Computed values

According to HSE06, FrMgBr3 (space group P63/mmc, #194) has a theoretical bandgap energy of 5.30 eV. As measured, PdSe2 (Pbca) has a band gap of 0.5 eV (layered pentagonal, optical transmission and reflection). At the HSE06 level, orthorhombic PdSe2 (space group Pbca) shows a theoretical bandgap energy of 0.56 eV. According to HSE06+D3, PbAlO(BO3) (space group Pnma, #62) has a theoretical bandgap energy of 3.93 eV. At the HSE06 level, Cs3Pr2SmTe6 (space group C2/m, #12) (remark: 4f levels left out) shows a theoretical bandgap energy of 1.89 eV. At the r2SCAN level, Al(SO4)F (space group C2/c, #15) shows a theoretical bandgap energy of 7.18 eV. At the PBEsol level, YAuIn (space group P-62m, #189) (lattice fixed to that of YPdIn) shows a theoretical bandgap energy of 0.00 eV. At the PBE0@PBE level, Ga2AlP3 (space group Cm, #8) (+1% isotropic strain within the (010) plane) shows a theoretical bandgap energy of 2.76 eV. According to HISS, KAg3ZrSe4 (space group P-43m, #215) (-0.8% [110] uniaxial strain) has a theoretical bandgap energy of 2.44 eV. At the DD-r2SCANH level, Zr4N2O5 (space group I4cm, #108) (-1% isotropic strain within the (110) plane) shows a theoretical bandgap energy of 3.95 eV. At the HSE12s level, Ba2Bi2O2TeS2 (space group C2/m, #12) shows a theoretical bandgap energy of 2.09 eV. According to r2SCAN, Pt3Ag5 (space group Cmmm) (+6.75% shear strain between [100] and [010]) has a theoretical bandgap energy of 0.00 eV. At the HSE06 level, Sm2FeN3 (space group Immm, #71) (remark: 4f levels left out) shows a theoretical bandgap energy of 1.18 eV. According to M06-SX, Zr2TeSe6 (space group C2/m) has a theoretical bandgap energy of 1.34 eV. At the HSE06 level, KCdSb (space group P63/mmc, #194) shows a theoretical bandgap energy of 0.73 eV. At the HSE06 level, Ba2B5O9(OH) (space group P21/c) shows a theoretical bandgap energy of 6.59 eV. According to r2SCAN, PmYbS3 (space group Cmcm, #63) (remark: 4f levels left out) has a theoretical bandgap energy of 0.00 eV.